DFT results

1. tetragonal CoFe3V4 (P4/mmm): DFT (r2SCAN) energy above hull 80 meV/atom, cohesive energy 4.74 eV/atom, states at Fermi level 0.73 per eV per atom, unenhanced Sommerfeld coefficient 13.68 mJ/(mol K²), density 7.22 g/cm³
2. tetragonal ZnCo2Lu3 (P4/mmm): PBEsol+DMFT electronic heat capacity coefficient γ 14.892 mJ/(mol K²)
3. tetragonal Zn3PtLa2Ge4 (P-4m2): DFT (r2SCAN) energy above hull 49 meV/atom, cohesive energy 3.99 eV/atom, states at Fermi level 0.31 per eV per atom, unenhanced Sommerfeld coefficient 7.2 mJ/(mol K²), density 8.14 g/cm³, formation energy with spin-orbit coupling -0.638 eV/atom
4. monoclinic SnCuSeS2 (C2/m): PBEsol+DMFT electronic heat capacity coefficient γ 5.715 mJ/(mol K²)
5. RbAuS (Cmcm): r2SCAN+rVV10 vibrational entropy (50 K) 32.4 J/(mol K), vibrational entropy (100 K) 65.7 J/(mol K), vibrational entropy (200 K) 108.3 J/(mol K), vibrational entropy (298 K) 135.9 J/(mol K), vibrational entropy (600 K) 186.9 J/(mol K), vibrational entropy (1000 K) 224.7 J/(mol K)
6. Sc2CoIn (P4/mmm), -1.5% biaxial strain in the (100) plane: PBEsol+DMFT electronic heat capacity coefficient γ 12.532 mJ/(mol K²)
7. monoclinic ZrCr2Na3S6 (C2/m): DFT (r2SCAN) energy above hull 34 meV/atom, cohesive energy 4.20 eV/atom, states at Fermi level 0.38 per eV per atom, unenhanced Sommerfeld coefficient 10.9 mJ/(mol K²), density 3.32 g/cm³
8. hexagonal niobium monoarsenide (NbAs) (P63/mmc): DFT (r2SCAN) energy above hull 77 meV/atom, cohesive energy 5.37 eV/atom, states at Fermi level 0.45 per eV per atom, unenhanced Sommerfeld coefficient 2.12 mJ/(mol K²), density 7.93 g/cm³ [measured: NbAs (I41md): Sommerfeld coefficient 0.09 mJ/(mol K²) (below 7 K, by thermal relaxation calorimetry, on three single crystals together); NbAs (tetragonal, I41md): density 7.93 g/cm³]
9. orthorhombic NpNiBaS3 (Cmcm): DFT (r2SCAN) isochoric heat capacity (50 K) 46.2 J/(mol K), isochoric heat capacity (100 K) 91.8 J/(mol K), isochoric heat capacity (200 K) 129.0 J/(mol K), isochoric heat capacity (298 K) 139.8 J/(mol K), isochoric heat capacity (600 K) 147.0 J/(mol K), isochoric heat capacity (1000 K) 148.8 J/(mol K)
10. hexagonal Zn6Ti2Sc (P6/mmm): PBEsol+DMFT electronic heat capacity coefficient γ 25.731 mJ/(mol K²)
11. monoclinic RhLiS4 (P21/c): DFT (r2SCAN) energy above hull 0.0 meV/atom, cohesive energy 3.84 eV/atom, states at Fermi level 0.08 per eV per atom, unenhanced Sommerfeld coefficient 1.20 mJ/(mol K²), density 4.09 g/cm³
12. orthorhombic InCo2Sm6 (Immm): DFT (r2SCAN) states at Fermi level 0.70 per eV per atom, unenhanced Sommerfeld coefficient 14.85 mJ/(mol K²), density 7.80 g/cm³, net moment without 4f moments 0.00 μB per formula unit